GaCuCoNb (No. 216)
functional: HSE06 hybrid DFT
calculated VBM–CBM gap: 0.00 eV

double perovskite Sc2MnNiO6
functional: HSE06 hybrid DFT
calculated VBM–CBM gap: 3.13 eV

AlLiCa (No. 189)
functional: rev-vdW-DF2
calculated VBM–CBM gap: 0.00 eV

Ga2Ir3B (No. 25)
functional: DFT-LDA
calculated VBM–CBM gap: 0.00 eV

CuNiPtSc (No. 47)
functional: r2SCAN meta-GGA
calculated VBM–CBM gap: 0.00 eV

indium sulphide (In2S3) (No. 70)
functional: HISS
calculated VBM–CBM gap: 2.22 eV
expt.: In2S3 (β, I41/amd): band gap 2.1 eV (indirect)

Rb3MnO4 (I-42m), on the lattice of K3MnO4
functional: HSE06 hybrid DFT
calculated VBM–CBM gap: 3.68 eV

AgAcPb2Se4 (I4/mmm), on the lattice of NaAcPb2Se4
functional: HSE06 hybrid DFT
calculated VBM–CBM gap: 1.24 eV

Gd0.75Y1.25WO6 (P212121), random alloy
functional: HSE06 hybrid DFT
calculated VBM–CBM gap: 4.97 eV

NbTlOBr4 (No. 5), biaxially strained by +1.6% in the (010) plane, cell otherwise fixed
functional: HSE06 hybrid DFT
calculated VBM–CBM gap: 1.90 eV

Ti3MgLa2Ca2O12 (No. 1)
functional: HSE06 hybrid DFT
calculated VBM–CBM gap: 3.97 eV

IrCo4Hf (No. 216)
functional: r2SCAN meta-GGA
calculated VBM–CBM gap: 0.00 eV

Heusler AlNbNi2
functional: r2SCAN meta-GGA
calculated VBM–CBM gap: 0.00 eV
expt.: band gap 0 eV (Heusler, a metal, no gap)

SnC (R-3m)
functional: TPSS
calculated VBM–CBM gap: 0.00 eV

Ca10Ge16B6O51 (Pba2), on the r2SCAN structure
functional: HSE06 with spin-orbit coupling
calculated VBM–CBM gap: 4.95 eV

GaInS3 (No. 169)
functional: HSE06 hybrid DFT
calculated VBM–CBM gap: 3.21 eV
expt.: band gap 2.73 eV (imaging spectroscopic ellipsometry)

SnCa2Sr (No. 63)
functional: r2SCAN meta-GGA
calculated VBM–CBM gap: 0.00 eV

Ba2CeThAs4 (Imma)
functional: HSE06 hybrid DFT
calculated VBM–CBM gap: 0.73 eV

SnSeO (P31)
functional: HSE06 hybrid DFT
calculated VBM–CBM gap: 2.07 eV

AuPd2W (No. 166)
functional: r2SCAN meta-GGA
calculated VBM–CBM gap: 0.00 eV

MgCr7S12O48 (No. 1)
functional: r2SCAN+U
calculated VBM–CBM gap: 0.00 eV

At2Cl (C2)
functional: HSE06 hybrid DFT
calculated VBM–CBM gap: 2.03 eV

gallium(III) phosphide (GaP)
functional: r2SCAN meta-GGA
calculated VBM–CBM gap: 1.84 eV
expt.: band gap 2.2 eV (p-type)

SnPt2U (No. 194)
functional: HSE06 hybrid DFT
calculated VBM–CBM gap: 0.00 eV
expt.: band gap 0 eV (ZrPt2Al type, a metal, no gap)

ordered KMgAs0.5P0.5 (No. 99)
functional: HSE06 hybrid DFT
calculated VBM–CBM gap: 2.27 eV

Cu2RhMg3, film, in (110) orientation,, thickness ~9 Å, In replacing the outermost Mg atoms
functional: WC
calculated VBM–CBM gap: 0.00 eV

TaGaCl6 (No. 148)
functional: HSE06 hybrid DFT
calculated VBM–CBM gap: 2.47 eV

Mn2CuCsCl8 (No. 147)
functional: HSE06 hybrid DFT
calculated VBM–CBM gap: 0.82 eV

C30H35N3O4 (No. 1)
functional: HSE06 hybrid DFT
calculated VBM–CBM gap: 4.39 eV

Pb3I2O6Cl4 (No. 15)
functional: HSE06 hybrid DFT
calculated VBM–CBM gap: 4.39 eV

cubic potassium hexabromoosmate(IV), under uniaxial strain of +1% in the [111] direction
functional: r2SCAN meta-GGA
calculated VBM–CBM gap: 0.00 eV

ZrPbIn2O6 (No. 146), same cell size and shape as Sc2PbZrO6
functional: QSGW
calculated VBM–CBM gap: 4.69 eV